compound; symmetry; case; theory; calculated E_gap [eV]; lab value
Hf4S5; No. 6; -; r2SCAN+rVV10; 0.0; -
diindium sulfide; No. 164; -; HSE; 0.0; -
Cr2NaO8Tl3; No. 164; -; HSE; 3.3; -
BaGe3O9Sr2; No. 2; -; HSE; 5.0; -
C18H12N6; No. 2; -; HSE; 3.9; -
F6InP; No. 148; -; HSE; 5.8; -
Mg2N3Re; No. 2; non-spin-polarized; r²SCAN; 0.0; -
C12H14Cl4CuF2N2; No. 14; -; HSE; 2.8; -
BiGa2Nb4Rh4Sb; No. 82; -; HSE; 1.0; -
L12 AgPt3; No. 221; biaxial ε∥ = +1.6%, (001) plane; HSE; 0.0; -
O6Si2Zr; No. 15; -; HSE; 6.9; -
C13H10N4; No. 9; -; HSE; 2.0; -
Ag3GeS4; No. 31; +2% uniaxial deformation along [001]; HSE; 0.0; -
MnO4Ti2; No. 88; -; HSE; 1.6; -
SrLa3Co2Ti2O12; C222; -; HSE; 0.0; -
Hf2Mn3V; No. 166; -; r²SCAN; 0.0; -
P2Ra2S6; No. 2; -; HSE; 3.8; -
Ag2CuRbTe2; No. 12; -; HSE; 1.1; -
Hf8O13Se3; No. 1; -; HSE; 3.4; -
HgZn4S2Te3; Cm; -0.75% biaxial strain in the (001) plane; r²SCAN; 1.0; -
Cd2P4SiSn; No. 82; -; HISS; 2.4; -
tin monocarbide; No. 156; -; r²SCAN; 1.0; -
SrLaCuS3; Pnma; -; HSE; 2.0; SrLaCuS3 (alloy, Pnma): band gap 1.86 eV (diffuse reflectance)
AlPt2Zn2Ga2; R-3m; -; r²SCAN; 0.0; -
AgCa2Te4Y; No. 10; -; HSE; 1.1; -
F16Ga2Sr5; No. 68; -; HSE; 8.7; -
(N2H6)Cl2; Pa-3; -; HSE; 6.9; -
Al2BAs3; P3m1; +1% uniaxial strain along [0001], other dimensions held; GGA-PBEsol; 0.4; -
CrKS4Zr; No. 10; -; HSE; 1.9; -
B2Co5GaV2; No. 127; -; r²SCAN; 0.0; -
AsS2Sc3Se4; No. 8; -; HSE03; 1.3; -
KSrY(BO3)2; P21/m; -; HSE; 5.7; -